Computed values

| crystal | space group | case | functional | remark | result | measured |
|---|---|---|---|---|---|---|
| Si (silicon) | - | under 6 GPa pressure | DFT-PBEsol | - | average high-frequency dielectric constant 13.22; average κL at 300 K 120.0 W/(m K); average lattice thermal conductivity of the isotopically pure crystal at 300 K 127.5 W/(m K); static refractive index n(0) averaged over directions 3.636; ne − no 0.000 | Si (Fd-3m) at ambient pressure: electronic permittivity = 12, refractive index = 3.44 (bulk); Si (diamond, Fd-3m) at ambient pressure: thermal conductivity = 1.5 W/(cm K) |
| GaAl2P2Sb | Cm | - | DFT-PBEsol | doubtful | average high-frequency dielectric constant 10.91; average κL at 300 K 19.50 W/(m K); average lattice thermal conductivity of the isotopically pure crystal at 300 K 19.82 W/(m K); static refractive index n(0) averaged over directions 3.304 | - |
| YGaN2 | P3m1 | - | DFT-PBEsol | doubtful | average high-frequency dielectric constant 7.356; static refractive index n(0) averaged over directions 2.712 | - |
| SrWSe4 | I41/a | - | DFT-PBEsol | doubtful | average high-frequency dielectric constant 8.292; static refractive index n(0) averaged over directions 2.880 | - |
| BaSrZrTiO6 | F-43m | - | DFT-PBEsol | - | average high-frequency dielectric constant 5.517 | - |
| Na4H3I | Pm-3m | - | DFT-PBE | - | average high-frequency dielectric constant 3.230; static refractive index n(0) averaged over directions 1.797; ne − no 0.000 | - |
| zinc blende aluminum phosphide | - | - | DFT-PBEsol | - | average high-frequency dielectric constant 8.334; static refractive index n(0) averaged over directions 2.887; ne − no 0.000 | electronic permittivity = 7.4 (cubic), refractive index = 3 (zincblende, 300 K) |
| Cd3PbF8 | Pm-3m | - | DFT-PBE | - | average high-frequency dielectric constant 3.066; static refractive index n(0) averaged over directions 1.751; ne − no 0.000 | - |
| perovskite potassium tantalate | - | - | DFT-PBEsol | - | average high-frequency dielectric constant 5.552; static refractive index n(0) averaged over directions 2.356; ne − no 0.000 | electronic permittivity = 4.3 (single crystal, infrared reflectivity), refractive index = 2.24 (cubic perovskite, single crystal, paraelectric phase) |
| AlSb (aluminum antimonide) | - | -3% strain applied along the [001] axis | DFT-PBE | - | average high-frequency dielectric constant 11.71 | unstrained AlSb (zincblende, F-43m): electronic permittivity = 9.88 (300 K) |
| HfTi3O8 | C222 | - | DFT-PBEsol | - | average high-frequency dielectric constant 5.988; static refractive index n(0) averaged over directions 2.447 | - |
| LiInBr4 | Cmmm | - | PBE+D3(BJ) | - | average high-frequency dielectric constant 4.386; static refractive index n(0) averaged over directions 2.094 | - |
| ScGaAl2N4 | P4mm | - | DFT-PBEsol | doubtful | average high-frequency dielectric constant 9.092; static refractive index n(0) averaged over directions 3.015 | - |
| HgMgS2 | P3m1 | - | DFT-PBEsol | doubtful | average high-frequency dielectric constant 6.878; average κL at 300 K 3.210 W/(m K); lattice contribution to the thermal conductivity normal to the c axis at 300 K 3.984 W/(m K); c-axis phonon thermal conductivity κph at T = 300 K 1.662 W/(m K); average lattice thermal conductivity of the isotopically pure crystal at 300 K 3.252 W/(m K); static refractive index n(0) averaged over directions 2.623 | - |
| GaAl3Sb2As2 | P-4m2 | - | DFT-PBEsol | doubtful | average high-frequency dielectric constant 12.77; average κL at 300 K 20.43 W/(m K); lattice contribution to the thermal conductivity normal to the c axis at 300 K 23.97 W/(m K); c-axis phonon thermal conductivity κph at T = 300 K 13.33 W/(m K); average lattice thermal conductivity of the isotopically pure crystal at 300 K 20.67 W/(m K); static refractive index n(0) averaged over directions 3.573 | - |
| rutile magnesium fluoride | - | +1.6% (001) biaxial strain, out-of-plane dimension fixed | PBE+D3 | - | average high-frequency dielectric constant 1.997 | unstrained MgF2 (rutile, P42/mnm): electronic permittivity = 1.91 |
| rutile (titanium dioxide) | - | +2% strain applied along the [100] axis | DFT-PBEsol | - | average high-frequency dielectric constant 7.941; static refractive index n(0) averaged over directions 2.818 | unstrained TiO2 (rutile, P42/mnm): electronic permittivity = 7, refractive index = 2.75 (visible light) |
| KCuTe | P4/nmm | - | DFT-PBEsol | doubtful | average high-frequency dielectric constant 8.397; static refractive index n(0) averaged over directions 2.898 | - |
| ZnGeN2 (zinc germanium nitride) | R-3m | - | DFT-PBEsol | doubtful | average high-frequency dielectric constant 8.634; static refractive index n(0) averaged over directions 2.938 | ZnGeN2 (alloy, P63mc): refractive index = 2.35 (film, at 632.8 nm, rutile prism coupling) |
| Mg3SbAs | C2/m | - | DFT-PBEsol | doubtful | average high-frequency dielectric constant 13.08; static refractive index n(0) averaged over directions 3.616 | - |
| GaP (gallium phosphide) | - | -3% (111) biaxial strain, out-of-plane dimension fixed | PBE+D4 | - | average high-frequency dielectric constant 10.02; static refractive index n(0) averaged over directions 3.166; ne − no 0.066 | unstrained GaP (F-43m): electronic permittivity = 9.11; unstrained GaP (zincblende, F-43m): refractive index = 3.45 (298 K) |
| Al2InN3 | P-3m1 | with the lattice vectors of Sc2InN3 | DFT-PBEsol | doubtful | average high-frequency dielectric constant 8.571; static refractive index n(0) averaged over directions 2.928 | - |
| corundum-type indium oxide | R-3c | biaxially strained by -2.4% in the (0001) plane | DFT-PBEsol | doubtful | average high-frequency dielectric constant 4.900; static refractive index n(0) averaged over directions 2.214 | unstrained In2O3 (Ia-3): electronic permittivity = 4.5, refractive index = 1.958 |
| Zn4TeSe3 | P-43m | - | DFT-PBEsol | doubtful | average high-frequency dielectric constant 8.058; static refractive index n(0) averaged over directions 2.839 | - |
| GaBP2 | P3m1 | - | DFT-PBEsol | doubtful | average high-frequency dielectric constant 10.52; average κL at 300 K 54.01 W/(m K); lattice contribution to the thermal conductivity normal to the c axis at 300 K 59.16 W/(m K); c-axis phonon thermal conductivity κph at T = 300 K 43.70 W/(m K); average lattice thermal conductivity of the isotopically pure crystal at 300 K 57.05 W/(m K); static refractive index n(0) averaged over directions 3.244 | - |
| HfO2 | P42/nmc | +1.5% shear strain between [001] and [100] | DFT-PBEsol | - | average high-frequency dielectric constant 5.132 | unstrained HfO2 (phase not stated): electronic permittivity = 4 (refractive index squared) |
| CdBeSSe | P3m1 | - | DFT-PBEsol | doubtful | average high-frequency dielectric constant 6.716; static refractive index n(0) averaged over directions 2.591 | - |
| HfTiO4 (hafnium titanate) | P21212 | shear strain of +4.5% between the [100] and [010] directions | DFT-PBEsol | - | average high-frequency dielectric constant 6.119; static refractive index n(0) averaged over directions 2.474 | HfTiO4 (orthorhombic, Pbcn): refractive index = 2.2 (film, at 550 nm, annealed, XPS Hf:Ti 0.38:0.62) |
| Li4H3I | Pm-3m | - | DFT (LDA) | - | average high-frequency dielectric constant 4.314; static refractive index n(0) averaged over directions 2.077; ne − no 0.000 | - |
| Sr3SnTe4 | Pm-3m | - | DFT-PBEsol | doubtful | average high-frequency dielectric constant 10.21; static refractive index n(0) averaged over directions 3.195 | - |
| AlBN2 | P3m1 | - | AM05 | - | average high-frequency dielectric constant 4.946; static refractive index n(0) averaged over directions 2.224; ne − no -0.002 | - |
| CsBa2AsCl2 | P-6m2 | - | DFT-PBEsol | doubtful | average high-frequency dielectric constant 4.785 | - |